Simulation summary

| crystal | symmetry | case | method | remark | result | experiment |
|---|---|---|---|---|---|---|
| tetragonal TiIr | - | - | DFT (r2SCAN) | - | calculated band gap 0.0 eV | TiIr (phase not stated): band gap 0 eV (a metal, no gap) |
| beta-silver gallium oxide | - | - | hybrid DFT (HSE06) | - | magnetic moment 0.0 μB per atom | - |
| Sr2MgSbAs | Cmc21 | - | r²SCAN+SOC | - | undoped Seebeck coefficient (600 K) -330 μV/K; undoped Seebeck coefficient (900 K) -245 μV/K | - |
| GaP–AlP heterointerface on GaP(110) | - | - | HSE06+SOC | - | electron barrier from the first layer into the second -0.609 eV; hole barrier from the first layer into the second 0.584 eV; calculated first layer's gap 2.218 eV; calculated second layer's gap 2.193 eV | the interface of AlP with GaP (zincblende): valence band offset 0.55 eV (GaP's edge is the higher) |
| In7AlAs8 | F-43m | interstitial As, in the growth that favours it most | r²SCAN+rVV10 with HSE06 band edges | - | formation energy with Fermi level at valence band top (charge +3) 2.16 eV; formation energy with Fermi level at valence band top (charge +2) 2.18 eV; formation energy with Fermi level at valence band top (charge +1) 2.25 eV; formation energy with Fermi level at valence band top (charge 0) 2.49 eV; formation energy with Fermi level at valence band top (charge -1) 3.40 eV | - |
| AsCl5 (arsenic pentachloride) | Pmmn | - | r²SCAN+rVV10 | - | electron density of states mass 1.0 m_e; effective density of conduction states at 300 K 2.7e+19 per cm³; distance to the next conduction band 0.15 eV; hole mass 4.2 m_e; hole density of states mass 6.7 m_e; effective density of valence states at 300 K 4.3e+20 per cm³ | - |
| Au4Ni | I4/mmm | - | EAM (force field) | - | bulk modulus 159 GPa | - |
| La2Pd3Ga4Al | P-4m2 | - | DFT (r2SCAN) | - | interband ε2 (0.5 eV) 85; interband ε2 (0.75 eV) 47; interband ε2 (1 eV) 31; interband ε2 (1.25 eV) 28; interband ε2 (1.5 eV) 19; interband ε2 (2 eV) 16 | - |
| Zn2MoO4(TeO3) | P21 | - | PBE+D3 | D3 may have made this false | volume 14 Å³ per atom | volume 14.14 Å³/atom (293 K, diffraction) |
| meridianiite-type MgCrO4·11H2O | - | - | r²SCAN+rVV10 shifted to the HSE06 gap | - | refractive index at long wavelengths 1.56; electronic permittivity 2.43; refractive index at 589 nm 1.59; birefringence at long wavelengths 0.024; birefringence at 589 nm 0.023; Abbe number 27 | - |
| Ba4SiAs4 | P-43n | - | r²SCAN+rVV10 | - | vibrational free energy (50 K) 22 meV/atom; vibrational free energy (100 K) 16 meV/atom; vibrational free energy (200 K) -11 meV/atom; vibrational free energy (298 K) -49 meV/atom; vibrational free energy (600 K) -211 meV/atom; vibrational free energy (1000 K) -484 meV/atom | - |
| BaAg2SnTe4 | I-42m | - | r²SCAN+rVV10 | - | formation energy -0.6 eV per atom | - |